r2SCAN+rVV10 run on K2Np2PuSe6 (C2/m) finished: energy above hull = 17 meV/atom, cohesive energy = 4.63 eV/atom, states at Fermi level = 0.25 per eV per atom, unenhanced Sommerfeld coefficient = 6.5 mJ/(mol K²), density = 5.99 g/cm³, formation energy with spin-orbit coupling = -1.733 eV/atom
r2SCAN+rVV10 run on BaInTe2 (P21/c) finished: energy above hull = 134 meV/atom, cohesive energy = 3.61 eV/atom, states at Fermi level = 0.11 per eV per atom, unenhanced Sommerfeld coefficient = 1.04 mJ/(mol K²), density = 5.22 g/cm³, formation energy with spin-orbit coupling = -1.137 eV/atom
r2SCAN+U+rVV10 run on KCu2FeCl6 (P-1) finished: energy above hull = 34 meV/atom, states at Fermi level = 0.11 per eV per atom, unenhanced Sommerfeld coefficient = 2.5 mJ/(mol K²), density = 3.26 g/cm³
r²SCAN run on YNiSn2 (Immm, #71) finished: energy above hull = 32 meV/atom, cohesive energy = 4.39 eV/atom, states at Fermi level = 0.40 per eV per atom, unenhanced Sommerfeld coefficient = 3.76 mJ/(mol K²), density = 7.40 g/cm³, formation energy with spin-orbit coupling = -0.568 eV/atom
r²SCAN run on Zr3Zn4Ga2 (C2/m, #12) finished: energy above hull = 0.0 meV/atom, cohesive energy = 3.68 eV/atom, states at Fermi level = 0.38 per eV per atom, unenhanced Sommerfeld coefficient = 8.01 mJ/(mol K²), density = 7.30 g/cm³
r2SCAN+U run on UW3O11 (Pmma) finished: energy above hull = 36 meV/atom, states at Fermi level = 0.08 per eV per atom, unenhanced Sommerfeld coefficient = 2.7 mJ/(mol K²), density = 7.89 g/cm³, states at Fermi level with spin-orbit coupling = 0.08 per eV per atom
r²SCAN run on Sc2CoIr (P4/mmm, #123) finished: energy above hull = 36 meV/atom, cohesive energy = 5.70 eV/atom, states at Fermi level = 0.24 per eV per atom, unenhanced Sommerfeld coefficient = 2.32 mJ/(mol K²), density = 8.81 g/cm³, formation energy with spin-orbit coupling = -0.718 eV/atom
r2SCAN+rVV10 run on Tl2GaSnSe4 (C2, #5) finished: energy above hull = 75 meV/atom, cohesive energy = 3.25 eV/atom, states at Fermi level = 0.18 per eV per atom, unenhanced Sommerfeld coefficient = 3.44 mJ/(mol K²), density = 6.83 g/cm³, formation energy with spin-orbit coupling = -0.469 eV/atom
r²SCAN run on LaAu2In4 (Pnma, #62) finished: energy above hull = 0.0 meV/atom, cohesive energy = 3.47 eV/atom, states at Fermi level = 0.30 per eV per atom, unenhanced Sommerfeld coefficient = 4.97 mJ/(mol K²), density = 10.03 g/cm³, formation energy with spin-orbit coupling = -0.580 eV/atom; vs experimental value: Sommerfeld coefficient = 4.998 mJ/(mol K²) (at a low temperature, from the heat capacity, on a single crystal)
r²SCAN run on Y2Rh5CuB2 (P4/mbm, #127) finished: energy above hull = 59 meV/atom, cohesive energy = 5.86 eV/atom, states at Fermi level = 0.47 per eV per atom, unenhanced Sommerfeld coefficient = 11.2 mJ/(mol K²), density = 9.23 g/cm³
r²SCAN run on MgPd4Zn8 (I4/mmm) finished: energy above hull = 89 meV/atom, cohesive energy = 2.66 eV/atom, states at Fermi level = 0.34 per eV per atom, unenhanced Sommerfeld coefficient = 10.3 mJ/(mol K²), density = 8.05 g/cm³
r²SCAN run on Li2MgRh2O6 (C2/m, #12) finished: energy above hull = 62 meV/atom, cohesive energy = 4.59 eV/atom, states at Fermi level = 0.14 per eV per atom, unenhanced Sommerfeld coefficient = 3.5 mJ/(mol K²), density = 5.12 g/cm³
r²SCAN run on CaSc2Cu3 (P4/mmm, #123) finished: energy above hull = 37 meV/atom, cohesive energy = 3.82 eV/atom, states at Fermi level = 0.67 per eV per atom, unenhanced Sommerfeld coefficient = 9.54 mJ/(mol K²), density = 4.81 g/cm³
r²SCAN run on ScNi6As4 (P-6m2, #187) finished: energy above hull = 53 meV/atom, cohesive energy = 4.41 eV/atom, states at Fermi level = 0.46 per eV per atom, unenhanced Sommerfeld coefficient = 12.1 mJ/(mol K²), density = 7.91 g/cm³
r2SCAN+rVV10 run on La7SnCl12 (R-3, #148) finished: energy above hull = 87 meV/atom, cohesive energy = 4.78 eV/atom, states at Fermi level = 0.09 per eV per atom, unenhanced Sommerfeld coefficient = 4.4 mJ/(mol K²), density = 4.25 g/cm³, formation energy with spin-orbit coupling = -2.344 eV/atom
r²SCAN run on V2FeSi (Ama2, #40) finished: energy above hull = 49 meV/atom, states at Fermi level = 0.67 per eV per atom, unenhanced Sommerfeld coefficient = 6.32 mJ/(mol K²), density = 6.40 g/cm³